Computed values

r²SCAN run on V2C in #166 finished: density of states within about 0.2 eV of the Fermi level = 0.859 states/eV per atom, mean Fermi velocity = 2.389 10⁵ m/s, Drude plasma energy (mean over directions) = 3.535 eV, Drude plasma energy (in the basal plane) = 3.337 eV, Drude plasma energy (along c) = 3.902 eV, resistivity times mean free path, ρλ (mean over directions) = 9.999 10⁻¹⁶ Ω m²
r²SCAN run on In5P2Sb3 in Imm2 finished: volume = 31.1 Å³ per atom
r²SCAN run on Fe2Ge3 in #116 finished: lattice constant a = 5.569 Å, lattice constant c = 9.026 Å; vs experiment: a = 5.585, c = 8.94 Å
r2SCAN+rVV10 run on R-3c Ni3C(01-12) on Pnma GeSe(100) finished: shortest distance across = 2.27 Å, interface dipole = 0.34 eV
r²SCAN run on Sr2PdZn3Sn4 in #115 finished: quadrupole coupling size (Pd) = 14.2 MHz, highest NQR line (Pd) = 4.26 MHz
r2SCAN+rVV10 with HSE06 band edges run on CsGaSe3 in #14, Cl-for-Se substitution (Cl(Se)), site 4e at 0.5 0.67 0.69 (remark: further charges may be stable) finished: transition level above valence band (+1/-1) = 1.13 eV, transition level below conduction band (+1/-1) = 1.60 eV
GGA-PBEsol run on Mg2CdZn2Se5 in R3m (remark: doubtful) finished: static dielectric constant = 9.3
r²SCAN run on kesterite Cu2ZnSnSe4, (110) slab, top layer CuSnSe2, then Se finished: work function = 5.22 eV